First-principles data

- BaSr2I6 [C2/m]: r2SCAN+rVV10 5p-projected electron count per Ba site in the occupied bands 6.0, DOS-weighted average of E − E_VBM over occupied Ba 5p states -12.15 eV, 5p-projected electron count per I site in the occupied bands 5.7, DOS-weighted average of E − E_VBM over occupied I 5p states -1.16 eV
- ferroelectric orthorhombic hafnium oxide, Asᵢ center: r2SCAN with HSE06 band edges (3-/1-) charge transition level above the VBM 3.90 eV, (3-/1-) charge transition level below the CBM 2.18 eV
- LuFe₄B [P6/mmm, #191]: r2SCAN shear modulus G 93 GPa, E 235 GPa
- Bi2Te3 [Fmm2], electrons: r2SCAN + SOC (remark: The undoped crystal's own electrons and holes change the coefficient by 10 μV/K or more up to 10¹⁸ per cm³ at 300 K, up to 10¹⁹ at 600 K and up to 10²⁰ at 900 K, and the second set's often at heavier doping and lower temperature too. Those values hang on the gap, and on giving electrons and holes the same relaxation time. r2SCAN usually makes a gap too narrow. HSE06 gives these bands a gap of 0.17 eV) peak thermoelectric power factor per relaxation time at room temperature 4.6 ×10¹⁰ W/(m K² s), peak thermoelectric power factor per relaxation time at 600 K 8.7 ×10¹⁰ W/(m K² s)
- CaRhIn [Pnma]: r2SCAN rms atomic displacement of calcium per Cartesian direction at 298 K 0.104 angstrom, rms atomic displacement of rhodium per Cartesian direction at 298 K 0.102 angstrom, rms atomic displacement of indium per Cartesian direction at 298 K 0.096 angstrom
- C₁₃H₁₂N₄O₉S [P1̄, #2]: r2SCAN+rVV10 calculated band gap 2.44 eV
- Al6Si5 [R-3c], -2.4% biaxial strain in the (0001) plane, other dimensions held: MS-B86bl calculated lowest direct bandgap 1.199 eV
- MgRu2O6 [P42/mnm], u: 5.0: the RPA on the spins' coupling (on r2SCAN+U's orbitals) E_AFM − E_FM (RPA) -329 meV per magnetic atom
- VRh₂Pt [Amm2, #38]: r2SCAN imaginary dielectric function ε_2 (interband only) at 3 eV 25, imaginary dielectric function ε_2 (interband only) at 5 eV 7.4
- LaRuGe [P4/nmm]: HISS mean atomic volume 22.1 Å3/atom
- RbTlGeO2S [P-1]: r2SCAN + SOC SOC-induced valence-band spin splitting 0.00 meV, valence-band spin-splitting coefficient α 0.00 eV Å, spin-splitting energy ΔE (CB) 0.00 meV, conduction band spin splitting parameter α_c 0.00 eV Å
- palmierite-type Ba3Nb2O8 [R-3m], (10-11) surface: r2SCAN surface ionisation energy 4.73 eV
- FeGeAsO [Pmc2₁, #26]: r2SCAN mean Bader atomic volume of iron 12.6 Å³, mean Bader atomic volume of germanium 16.2 Å³, mean Bader atomic volume of arsenic 25.8 Å³, mean Bader atomic volume of oxygen 12.8 Å³
- Ba2CuSi2O7 [P-421m]: r2SCAN and HSE06 band center of the strongest IR absorption 886 cm^-1, absolute infrared intensity of the most intense band 2196 km/mol, sum of infrared (IR) band intensities 8023 km/mol, highest infrared-active longitudinal optical mode frequency 1046 cm^-1
- K4Ce3AcSe8 [R-3m]: r2SCAN+rVV10 actinium electric field gradient (V_zz) 11.4 ×10²¹ V/m², Ac quadrupolar asymmetry parameter η_Q 0.00
- Zn₂Ti₂SnO₈ [C2/m, #12]: HSE06 ΔE_f -2.29 eV per atom
- Hf₄ZrC₄ [I4/m, #87]: r2SCAN ΔE_f -0.98 eV per atom
- TaFeGe [Pnma, #62]: r2SCAN plasma frequency ω_p 2.27 eV, root mean square (RMS) electron velocity on the Fermi surface 2.52 ×10⁵ m/s, ρ_0λ product 26.0 ×10⁻¹⁶ Ω m², smallest intraband plasma frequency 2.13 eV, maximum plasma frequency 2.37 eV, electrical resistivity times electron mean free path (ρ·λ) for transport along the best axis 23.4 ×10⁻¹⁶ Ω m²
- CaCr(PO₄)₂ [C2/m, #12]: r2SCAN+U mean Bader atomic volume of calcium 12.4 Å³, mean Bader atomic volume of chromium 6.8 Å³, mean Bader atomic volume of phosphorus 2.8 Å³, mean Bader atomic volume of oxygen 14.4 Å³
- Pd₇InSi₂ [I4/mmm, #139]: r2SCAN ratio of absorption cross-section to particle volume for a small sphere suspended in water at wavelengths of 400 to 700 nm 19 μm²/μm³, ratio of absorption cross-section to particle volume for a small sphere suspended in water at wavelengths of 700 to 1350 nm 5.2 μm²/μm³
- CaMg₂PAs [Cm, #8]: r2SCAN unit-cell parameter a 7.428 angstrom, unit-cell parameter b 4.290 angstrom, c-axis lattice parameter 7.033 angstrom, theoretical density 2.884 g/cm³, mean nearest-neighbour distance 2.690 angstrom, average distance between Ca and its 6 nearest neighbours 3.046 angstrom
- HfPt3Zn2 [P-3m1]: r2SCAN plasma frequency ω_p 4.84 eV, root mean square (RMS) electron velocity on the Fermi surface 5.87 ×10⁵ m/s, ρ_0λ product 13.3 ×10⁻¹⁶ Ω m², smallest intraband plasma frequency 3.60 eV, maximum plasma frequency 5.35 eV, electrical resistivity times electron mean free path (ρ·λ) for transport along the best axis 11.3 ×10⁻¹⁶ Ω m²
- LiBa₂As₂ [C2/m, #12]: r2SCAN+rVV10 shifted to the HSE06 gap calculated E_onset − E_g 0.29 eV, energy at which direct absorption first reaches 10 per micrometre 1.80 eV, α_direct at λ = 589 nm 19 per μm, limiting efficiency of a 0.5-micrometre-thick solar cell based on the direct absorption spectrum 25.0 %
- Sc₄ZrGa₅ [P4/mmm, #123]: r2SCAN bulk resistivity times mean free path along the axis where the product is largest 28.4 ×10⁻¹⁶ Ω m²
- PbO on InSe: HSE06 with r2SCAN's spin-orbit shift calculated E_g(bottom layer) 2.39 eV, calculated E_g(top layer) 3.56 eV
- CaAl₂Si₂ [P3̄m1, #164]: HSE06 + SOC intrinsic charge-carrier density (n_i, 300 K) 7.2e+19 cm^-3, intrinsic charge-carrier density (n_i, 600 K) 1e+20 cm^-3, intrinsic charge-carrier density (n_i, 900 K) 1.5e+20 cm^-3
- zinc-blende BP [F-43m], +1% uniaxial strain along [110]: PBE0 calculated lowest direct bandgap 4.932 eV, E(ε) − E(0) 1.364 meV/atom, uniaxial tensile stress (negative in compression) 3.982 GPa [experiment: BP (F-43m): smallest direct gap 4.25 eV (film, photo- and electroreflectance)]
- beta-HgS [F-43m], Hg vacancy, in the growth that favours it most: r2SCAN+rVV10 with HSE06 band edges E_form at the VBM (q = +2) 0.71 eV, E_form at the VBM (q = +1) 1.09 eV, E_form at the VBM (q = 0) 1.48 eV
- Cu5Au4Al [P-1]: r2SCAN (remark: metallic, and in good metals electrons carry most of the heat) B/G ratio 4.34, longitudinal sound velocity 3.91 km s⁻¹, shear wave velocity 1.64 km s⁻¹, Debye-averaged speed of sound 1.86 km s⁻¹, Debye temperature θ_D 228 K, minimum phonon thermal conductivity 0.68 W/mK
- C8H20N14Ni [P-1]: r2SCAN+rVV10 stiffness matrix element C44 9.3 GPa, stiffness matrix element C55 12.2 GPa, stiffness matrix element C66 23.6 GPa, stiffness matrix element C14 3.2 GPa, stiffness matrix element C15 -5.9 GPa, stiffness matrix element C16 -15.7 GPa
- La2ScSn2 [P4/mbm]: r2SCAN ⟨q_Bader⟩(La) 1.26 e, ⟨q_Bader⟩(Sc) 0.88 e, ⟨q_Bader⟩(Sn) -1.70 e
- strontium scandate [Fd3̄m, #227]: r2SCAN+D3(BJ) mean electronic dielectric constant ε_∞ 3.832, n_∞ (orientational average) 1.958, birefringence Δn (n_e − n_o) 0.000